Task: estimate the r2SCAN0 result for H2CdO2 [P-3m1] (-1.6% (0001) biaxial strain).
Answer: theoretical minimum direct energy gap 4.824 eV

Task: estimate the r2SCAN result for Sc2GaN3 [P-3m1].
Answer: theoretical minimum direct energy gap 2.449 eV

Task: estimate the HSE06@PBE result for Tl2SiF6 [Fm-3m].
Answer: theoretical minimum direct energy gap 6.039 eV

Q: What does HSE06 give for a 2D slab of ZrNCl [R-3m] (layer count 1)?
A: The theoretical minimum direct energy gap is 3.212 eV.
In experiments on bulk ZrNCl (R-3m), the smallest direct gap is 3.4 eV (at an unstated temperature, by optical absorption).

Q: What does PBEsol give for KLaF4 [P-6m2]?
A: The theoretical minimum direct energy gap is 4.781 eV.

Task: estimate the RPBE result for Al2BAs3 [I-4m2] (on the lattice of Al2BP3).
Answer: theoretical minimum direct energy gap 0.846 eV

Task: estimate the HSE06@PBE result for ordered Ga0.5Al0.5N [P3m1].
Answer: theoretical minimum direct energy gap 4.105 eV

Q: What does rVV10 give for Pb2TiSnO6 [P4mm] (+2% uniaxial deformation along [110], cell otherwise fixed)?
A: The theoretical minimum direct energy gap is 2.056 eV.